Simulation summary

According to DFT-r2SCAN, Ti2HfC3 (No. 164) has a K0 of 253 GPa.
At the DFT-PBEsol level, RhTa2 (No. 140) shows an electronic density of states near the Fermi level (within about 0.2 eV) of 0.711 states/eV per atom.
At the r²SCAN+rVV10 level, monolayer MoSSe (Se side down) on Ti3C2Cl2 shows a rigid work of separation of 0.288 J/m², a height of the monolayer above the substrate surface of 3.374 angstrom, a contact work function of 4.535 eV and a vacuum level change (sheet-covered minus bare surface) of 0.848 eV.
At the DFT-r2SCAN level, AgSiP (No. 160) shows a maximum longitudinal piezoelectric coefficient e33* of 0.25 C m⁻², a maximum longitudinal piezoelectric strain constant of 3.2 pC/N, a largest shear piezoelectric modulus d of 7.7 pC/N, an absolute value of the hydrostatic piezoelectric charge coefficient of 0.2 pC/N, an effective g33 along the optimum direction of 29.0 mV m/N and a square of the maximum thickness-mode electromechanical coupling factor of 0.2 %.
At the r²SCAN+rVV10 level, a TiSi2 (001) [Fddd]/rhombohedral AlF3 (0001) junction (remark: this method failed a lab check: work of separation) shows a work of separation of 1.12 J/m².
According to DFT-r2SCAN, Ba3W2O9 (R-3m) (at 3 GPa) has a V/N of 13.9 Å^3/atom. Experiment gives Ba3W2O9 (R-3c) at ambient pressure a volume of 14.77 Å³/atom (diffraction).
According to DFT-HSE06, TiNa2K2Te4 (No. 21) has a V/N of 42.0 Å^3/atom.
At the r²SCAN+rVV10 level, an orthorhombic ScGe (001)/tetragonal Ba3In2O6 (001) junction (remark: this method failed a lab check: work of separation) shows a work of separation of 1.40 J/m².
According to r²SCAN+rVV10, a bilayer of AgC2N2H2S2Cl has a work of separation of 0.314 J/m², a tangential stiffness of 15.7 GPa/nm and an interlayer distance between facing atomic planes of 0.976 angstrom.
At the r²SCAN+rVV10 level, AgZnGaS3 (Cm) shows a magnetic moment per atom of 0.00 μB per atom.
At the r²SCAN shifted to the HSE06 gap level, DyLi3Se3 (No. 148) shows an index of refraction at 589 nm for light polarized perpendicular to the c-axis of 2.35 and a refractive index along the c axis at 589 nm of 2.37.
At the HSE06+SOC level, holes in Y2O2(CN2) (P-3m1) shows a thermoelectric power at 600 K and a carrier density of 1e+18 cm⁻³ of 796 μV/K, a thermoelectric power at 600 K and a carrier density of 1e+19 cm⁻³ of 598 μV/K, a thermoelectric power at 600 K and a carrier density of 1e+20 cm⁻³ of 400 μV/K and a thermoelectric power at 600 K and a carrier density of 1e+21 cm⁻³ of 202 μV/K.
At the DFT-r2SCAN level, the 189Os Mössbauer spectrum of Os2Sr6ON6 (No. 148) shows an osmium isomer shift δIS (rel. to Ir-189 source) of -2.60 mm/s.
According to r²SCAN+U, Fr3V3O8 (P-3m1) has a CBM effective mass of 38.00 m_e.
At the DFT-r2SCAN level, Ca10(PO4)6Se (P-3) shows a minimum P–O interatomic distance of 1.54 angstrom, a minimum Ca–O interatomic distance of 2.33 angstrom and a minimum Ca–Se interatomic distance of 2.98 angstrom.
According to r²SCAN+rVV10, amorphous Ge30Se61Te9 (remark: a learned potential made the glass) has an ε∞ of 6.90 and a total static dielectric constant of 9.57.
At the r²SCAN+SOC level, TiK2I2Br4 (No. 12) shows an Eg (r2SCAN+SOC) of 1.27 eV.
According to DFT-HSE06, Zn3CdMgSe5 (No. 44) has a calculated lowest direct band-gap energy E_dir of 2.334 eV.
At the DFT-r2SCAN level, Sn4Ni3 (No. 12) (at 5 GPa) shows a V/N of 17.0 Å^3/atom. Experimentally, Sn4Ni3 (C2/m) at ambient pressure has a volume of 17.86 Å³/atom (diffraction).
At the DFT-r2SCAN level, AlYSi2 (10-11) (No. 164) (10.1 Å film) shows an average nearest-neighbor distance of 2.556 angstrom, a film thickness (nucleus to nucleus) of 9.556 angstrom and a shortest interatomic distance of 2.365 angstrom.
At the r²SCAN+rVV10 level, Nb2Se3 (No. 12) shows a CIE L* of 66, an a* value of 4, a color parameter b* of 7 and a chroma C* of 8.
According to DFT-r2SCAN, the (0001) surface of CdHfO3 (R-3) (on: cation) has an E_ads(H2O) on a metal or metalloid ion of -0.84 eV, an E_ads(NH3) on a metal or metalloid ion of -0.99 eV and a H2O adsorption energy minus NH3 adsorption energy on a metal/metalloid cation of 0.15 eV.
At the DD-RSH-CAM level, an O vacancy defect in CaSb10O10S6 (No. 15) (site 8f at 0.02 0.17 0.48) (remark: further charges may be stable; The perfect crystal gains by a distortion that a defect or a carrier set off in another calculation, so it is probably unstable at 0 K, and these numbers are for the undistorted form) shows a (0/+2) defect level above the top of the valence band of 1.36 eV and a (0/+2) defect level below the bottom of the conduction band of 1.53 eV.
According to r²SCAN+rVV10, RuCs3Br7 (No. 127) has an energy above the convex hull of 47 meV per atom, a cohesive energy of the solid of 3.09 eV per atom and a ρ_calc of 4.40 g/cc.
At the DFT (LDA) level, HT-TiPtGe (Pnma) (remark: doubtful: it includes the strain energy of another functional's geometry) shows a heat of formation of -0.84 eV per atom.
According to DFT-r2SCAN, BiSc2Se (No. 166) has a bulk resistivity times mean free path along the axis where the product is largest of 28.3 ×10⁻¹⁶ Ω m².
At the r²SCAN+rVV10 level, CdAg2GeTe4 (No. 82) shows an energy above the convex hull of 6 meV per atom, a cohesive energy of the solid of 2.89 eV per atom, a ρ_calc of 5.97 g/cc and a DFT+SOC formation energy of -0.166 eV per atom.
At the r²SCAN+rVV10 with HSE06 band edges level, PbI2 monolayer contacted by VSe2 (remark: this method failed a lab check: a barrier's change between two contacts, against spectra) shows an EF − Ev at the interface of 1.62 eV.
According to r²SCAN+U, TiMnSr2O6 (No. 123) (at 600 K) has a cutoff frequency for 50% of the phonon heat transport of 161 cm⁻¹ and a cutoff frequency for 90% of the phonon heat transport of 385 cm⁻¹.
According to r²SCAN+rVV10, AlPdSrBa (No. 160) has an unscreened plasma frequency of 3.01 eV, an rms Fermi velocity ⟨v_F²⟩^(1/2) of 4.47 ×10⁵ m/s, a ρ0 × λ of 27.2 ×10⁻¹⁶ Ω m², an ωp,min of 2.13 eV, a ħω_p (max) of 3.37 eV and a ρλ along the most favorable axis of 22.5 ×10⁻¹⁶ Ω m².
At the DFT-r2SCAN level, Nb3HfC4 (No. 221) shows a heat of formation of -0.75 eV per atom.
At the DFT (LDA) level, GaPt3Ba2 (No. 25) shows an electronic density of states near the Fermi level (within about 0.4 eV) of 0.513 states/eV per atom.